According to r²SCAN, tetragonal Co1 Pd4 Sc5 (space group #123) has a volume of 17 Å³ per atom. According to PET-OMat-S (machine-learned potential), chalcopyrite CuInS$_{2}$ (space group #122) has a volume of 22 Å³ per atom. Experimentally, it has a volume of 21.04 Å³/atom (diffraction). According to r²SCAN, tetragonal Fe1 Ir1 Si2 Y2 (space group #115) has a net moment of 0.0 μB per atom. At the r2SCAN+U level, Rb4Np3PuO12 (space group C2/m) shows an electrons per atom (filled shells, Rb 4p) of 5.9, a band centre from the valence band top (filled shells, Rb 4p) of -9.71 eV, an electrons per atom (filled shells, Np 6d) of 1.6, a band centre from the valence band top (filled shells, Np 6d) of -3.67 eV, an electrons per atom (filled shells, Np 5f) of 3.6 and a band centre from the valence band top (filled shells, Np 5f) of -1.79 eV. According to r2SCAN+U, monoclinic Ca1 Ni1 O6 Si2 (space group #15) has a largest atomic moment of 1.73 μB, a magnetisation of 0.00 T and a lead of parallel spins over the best other order of -2 meV per magnetic atom. According to r2SCAN+U, FeMoO4 (space group P21/c) has a field gradient Vzz (Fe) of 17.5 ×10²¹ V/m², a field gradient's asymmetry (Fe) of 0.20, a field gradient Vzz (Mo) of 4.39 ×10²¹ V/m², a field gradient's asymmetry (Mo) of 0.71, a quadrupole coupling size (Mo) of 2.33 MHz and a highest NQR line (Mo) of 0.648 MHz. According to r²SCAN, cubic Ga1 Pd1 Sc1 Zn1 (space group #216) has a states at the Fermi level per eV per atom of its element (Sc 3d) of 0.56, a states at the Fermi level per eV per atom of its element (Pd 4d) of 0.27, a states at the Fermi level per eV per atom of its element (Zn 3d) of 0.006, a states at the Fermi level per eV per atom of its element (Ga 4s) of 0.029 and a states at the Fermi level per eV per atom of its element (Ga 4p) of 0.21. At the a hydrogen-like model (on r2SCAN+rVV10's band mass) level, In replacing Cd (InCd) in trigonal Cd3 S1 Te2 (space group #156) (remark: a hydrogen-like estimate) shows a defect's deepest level, from the nearer band edge of 0.02 eV and a In's donor level below the conduction-band bottom of 0.02 eV. According to r²SCAN, tetragonal Au4 Cu3(001) surface (space group #139) has an adsorption energy of H by r2SCAN of 0.19 eV, an adsorption energy of OOH by r2SCAN of 4.148 eV and an adsorption energy of H less that of OOH by r2SCAN of -3.96 eV. According to r2SCAN+rVV10, C4H16Ga2MnN4S4 (space group C2/c) has an electrons per atom (filled shells, S 3p) of 4.7 and a band centre from the valence band top (filled shells, S 3p) of -2.71 eV. According to r2SCAN+rVV10 shifted to the HSE06 gap, C12H16Br2CuN8 (space group C2/c) has a refractive index at long wavelengths of 1.72, an electronic permittivity of 2.95, a refractive index at 589 nm of 1.74, a birefringence at long wavelengths of 0.069, a birefringence at 589 nm of 0.071 and a Abbe number of 40. At the r²SCAN level, trigonal Au5 Bi3 Re1 Sb9(11$\bar{2}$1) surface (space group #147) (remark: perhaps lowered by a distortion) shows a surface energy of 0.6 J/m². According to r2SCAN+U, monoclinic Mn4 O8 Tl1 (space group #12) has a states at Fermi level with spin-orbit coupling of 0.30 per eV per atom. According to r2SCAN+U, rhombohedral Cl8 Mn3 Na2 (space group #166) has a net moment of 0.0 μB per atom. At the r2SCAN+rVV10 level, monoclinic Br8 Li1 Pu2 Rb1 (space group #10) shows a computed least direct gap of 0.90 eV and a computed band gap with spin-orbit coupling of 0.69 eV. According to PBEsol, tetragonal Ag2 Cu1 Se4 Sn1 (space group #82) has a density of states within about 0.4 eV of the Fermi level of 0.503 states/eV per atom. According to HSEsol, tetragonal Al1 Ge1 Na1 (space group #129) has a volume of 21 Å³ per atom. In experiments on it, the volume is 21.46 Å³/atom (diffraction). At the r2SCAN+rVV10 level, RbNaZrS3 (space group C2/c) shows an energy of formation of -1.7 eV per atom. At the HSE06 level, Te substituting for Nb in ferroelectric LiNbO3 (space group R3c) (12.5% Te) (remark: doubtful: the run may have ended in a false, metastable or unconverged electronic or spin state) shows a computed widest gap near the Fermi level of 2.934 eV, a computed gap between filled and empty levels of 0.000 eV, a net spin moment of the cell of 0.000 μB and a largest spin moment on one atom of 0.000 μB. In the lab, undoped LiNbO3 (R3c) shows a band gap of 4.09 eV (UV absorption edge). According to PBEsol, hexagonal Ba1 Cu1 Mg1 (space group #187) has an energy of formation of 0.1 eV per atom. According to r²SCAN, cubic Cs2 H6 Na1 Sc1 (space group #225) has a nearest neighbours (Sc–H) of 2.02 Å, a nearest neighbours (Na–H) of 2.48 Å and a nearest neighbours (Cs–H) of 3.19 Å. According to HSE06, a neutral Pb vacancy (next to 4 S and 2 Se) in Pb4S3Se (space group P-1) (32-atom cell, from the pure elements) (remark: doubtful: it includes the strain energy of another functional's geometry) has a defect formation energy of 2.7 eV. According to r2SCAN+rVV10, orthorhombic Al3 Cu2 Hf1 Ni1 Y2 (space group #38) has an energy of formation of -0.5 eV per atom. At the r²SCAN level, tetragonal Mo1 Ni2 Ru1 (space group #119) shows an elastic constant (C11) of 345 GPa, an elastic constant (C12) of 236 GPa, an elastic constant (C13) of 225 GPa, an elastic constant (C33) of 399 GPa, an elastic constant (C44) of 136 GPa and an elastic constant (C66) of 181 GPa. According to rSCAN, Hg4SnSe2Te3 (space group R3m) (remark: doubtful: it includes the strain energy of another functional's geometry) has an energy of formation of -0.1 eV per atom. At the r2SCAN+rVV10 level, rhombohedral Ba2 Ge1 Ni2 (space group #166) shows an exfoliation energy of 49.1 meV/Å², an exfoliation energy of 146 meV/atom, a layer states at Fermi level of 0.76 per eV per atom, a layer work function of 2.93 eV and a layer net moment of 1.01 μB per formula unit. At the r²SCAN level, monoclinic H1 K1 S1 (space group #11) shows a hole self-trapping energy of 0.59 eV and a depth of the self-trapped hole's level of 2.42 eV. According to r²SCAN, the 119Sn Mössbauer spectrum of orthorhombic Ga4 Sn4 Sr3 (space group #71) has a mean isomer shift against CaSnO3 or SnO2 of 2.10 mm/s. At the r²SCAN level, orthorhombic Eu1 Hf1 S3 (space group #62) shows a sizes of spin moments (with spin-orbit coupling, Eu) of 6.70 μB. According to r2SCAN+rVV10, the orthorhombic NiB(010)/TaN(10$\bar{1}$0) [P$\bar{6}$2m] interface, coincidence cell 3 has a work of separation of 3.45 J/m², a shortest distance across of 2.01 Å and a contact potential of 0.525 eV. According to r²SCAN, hexagonal Ge3 V5(10$\bar{1}$0) surface (space group #193) (terminated by Ge over V) has a moment within spheres of topmost atoms (V) of 1.30 μB. At the r²SCAN level, monoclinic La1 O4 Sb1 (space group #15) shows a shear modulus of 64.8 GPa, a Young's modulus of 168 GPa, a Poisson ratio of 0.29, a density of 6.43 g/cm³, a hydrostatic bulk modulus of 132 GPa and a universal anisotropy index of 0.45.